Calculated properties

1. IrCu4Al5 in C2/m: DFT-LDA V/N 13.6 A^3/atom
2. La2YFeSn in P4/mmm: r2SCAN meta-GGA V/N 27.6 A^3/atom
3. InGa5Sb6 in P3m1, (10-10) plane strained biaxially by -2%: r2SCAN+D3(BJ) V/N 28.6 A^3/atom
4. Mg2Pb6Te5SSe2 in P1: DFT (PBEsol) V/N 29.4 A^3/atom
5. NaAgF2 in R-3m: r2SCAN meta-GGA V/N 15.0 A^3/atom
6. RhIrPt in P3m1: r2SCAN meta-GGA V/N 14.4 A^3/atom
7. CsCoF3 in C2/m: r2SCAN+U V/N 16.7 A^3/atom; vs experiment: CsCoF3 (R-3m): volume 16.69 Å³/atom (diffraction)
8. LaY5N6 in C2/m: DFT (PBEsol) V/N 15.0 A^3/atom
9. CaCoAuGe2 in I-4m2: HSEsol (remark: doubtful) V/N 18.4 A^3/atom
10. Cu2ZnI4 in I-42m, ε_[100] = +1%, uniaxial: r2SCAN+D3(BJ)-ATM V/N 30.6 A^3/atom
11. Ba3YRuO6 in R-3c: r2SCAN meta-GGA V/N 16.2 A^3/atom
12. Ca2TiF6 in Pmmn: r2SCAN+U V/N 12.7 A^3/atom
13. Yb2YSbO6 in P2_1/c: r2SCAN meta-GGA V/N 13.3 A^3/atom
14. CePt3Al2 in P6/mmm: r2SCAN meta-GGA V/N 18.0 A^3/atom; vs experiment: volume 17.75 Å³/atom (diffraction)
15. Be2Ru in P6_3/mmc: DFT (PBEsol) V/N 9.4 A^3/atom
16. ScGaCO in R-3m: DFT-LDA V/N 11.5 A^3/atom
17. Ru0.5Sc0.5Al in Pm-3m, random alloy: r2SCAN meta-GGA (remark: The cell didn't keep the structure that is given, since its atoms moved up to 1.5 Å from their sites and it was strained by 7%, so its values are those of a distorted form) V/N 16.2 A^3/atom
18. TaNb6Sn in Pm-3: r2SCAN meta-GGA V/N 18.5 A^3/atom
19. HfMnSb2 in P-3m1: r2SCAN meta-GGA V/N 23.4 A^3/atom
20. SrLu2S4 in Pnma: HSE06+D3 V/N 22.6 A^3/atom
21. KBr2 in C2/m, (100) plane strained biaxially by +3%: DFT (PBEsol) V/N 41.1 A^3/atom
22. Ag2Au7In2 in Immm: r2SCAN meta-GGA V/N 19.0 A^3/atom
23. Ba7Sr8Ge(O2)16 in P1: r2SCAN meta-GGA V/N 15.7 A^3/atom
24. GaMo4Te4S4 in F-43m: r2SCAN meta-GGA V/N 23.3 A^3/atom